Computed values

ScInN2 (R-3m, #166) by DFT (PBEsol) => bulk modulus B0 197 GPa
BaPdS2 (Cmcm, #63) by DFT (r2SCAN) => bulk modulus B0 45 GPa
YbAcBe2Si2 (P63/mmc, #194) by DFT (r2SCAN) => bulk modulus B0 74 GPa
CoNbO4 (I41md, #109) by r2SCAN+U => bulk modulus B0 237 GPa
hexagonal diamond Si by DFT (PBEsol) => bulk modulus B0 93 GPa; vs lab value: Si (diamond, Fd-3m): bulk modulus 97.9 GPa (isothermal)
BeZn2Cu3 (P-3m1) by PET-OMAD-S (machine-learned potential) => bulk modulus B0 131 GPa
Hf3Co4Si4 (Immm) by DFT (r2SCAN) => bulk modulus B0 188 GPa
TaRhSi (Pnma, #62) by DFT (r2SCAN) => bulk modulus B0 256 GPa
TiMoN (R3m, #160) by DFT (PBEsol) => bulk modulus B0 245 GPa
BaInPbH (P3m1) by DFT (r2SCAN) => bulk modulus B0 34 GPa
Ti2CuSb3 (P-4m2, #115) by DFT (r2SCAN) => bulk modulus B0 101 GPa
TiTaMo2 (P4mm) by MACE-MPA-0 (machine-learned potential) => bulk modulus B0 209 GPa
TaVN (P3m1, #156) by DFT (r2SCAN) => bulk modulus B0 267 GPa
matlockite-type SrBrF by DFT (r2SCAN) => bulk modulus B0 42 GPa; vs lab value: bulk modulus 52 GPa
rock-salt LiCl (Fm-3m, #225) by DFT (PBEsol) => bulk modulus B0 35 GPa; vs lab value: bulk modulus 29.8 GPa
Zr2HfC (P63/mmc, #194) by PET-OMat-S (machine-learned potential) => bulk modulus B0 112 GPa
Ta2MoRe (Fm-3m) by DFT (r2SCAN) => bulk modulus B0 272 GPa
VMo2C2 (Cmc21) by DFT (r2SCAN) => bulk modulus B0 284 GPa
TiNiP (Pnma, #62) by DFT (r2SCAN) => bulk modulus B0 205 GPa
NbVCN (P3m1, #156) by SevenNet-0 (machine-learned potential) => bulk modulus B0 267 GPa
HfTaNbN3 (I4mm, #107) by DFT (PBEsol) => bulk modulus B0 311 GPa
half-Heusler LuNiSb (F-43m) by PET-OMAD-S (machine-learned potential) => bulk modulus B0 107 GPa
MoSb (P-6m2) by DFT (PBEsol) => bulk modulus B0 156 GPa
cubic CaF2 by PET-OMAD-S (machine-learned potential) => bulk modulus B0 83 GPa; vs lab value: bulk modulus 86 GPa (fluorite, equation of state)
NaCl-type SnSb by DFT (PBEsol) => bulk modulus B0 60 GPa
NaN3 (R-3m, #166) by DFT (PBE) => bulk modulus B0 25 GPa; vs lab value: NaN3 (C2/m): bulk modulus 17.56 GPa (equation of state)
AlSb (F-43m) by DFT (PBEsol) => bulk modulus B0 54 GPa; vs lab value: bulk modulus 58 GPa (zincblende)
LaOs2Si2 (I4/mmm, #139) by DFT (r2SCAN) => bulk modulus B0 139 GPa
AlGeSbO6 (P312) by DFT (r2SCAN) => bulk modulus B0 215 GPa
Pd2As (P-62m, #189), spin polarization neglected by r2SCAN+rVV10 => bulk modulus B0 162 GPa
Rh4Al3Zn (Im-3m, #229) by DFT (PBEsol) => bulk modulus B0 212 GPa
Hf6CuGa2 (P-62m, #189) by DFT (r2SCAN) => bulk modulus B0 128 GPa